How well do first-principles methods describe YRuO3 (Pnma)?

### Band gap
| source | value | notes |
|---|---|---|
| r2SCANh | 1.38 eV | calculated |
| PBEsol+DMFT | 0.00 eV | calculated |
| r²SCAN | 0.31 eV | calculated |
| PBEsol | 0.00 eV | calculated |
| r2SCAN+rVV10 | 0.00 eV | calculated |
| AM05 | 0.00 eV | calculated |
| TM | 0.00 eV | calculated |
| MS-PBEl | 0.00 eV | calculated |
| vdW-DF-C09 | 0.00 eV | calculated |
| HSE06 | 1.77 eV | calculated |
| WC | 0.00 eV | calculated |
| lab | 0.07 eV | temperature dependence of resistivity |